{"formula": "orthorhombic SnCaO3", "xc": "HSE06", "calculated Eg^dir [eV]": 4.28, "calculated band gap including spin-orbit coupling [eV]": 4.18, "lab value": "optical gap 4.44 eV (at an unstated temperature)"}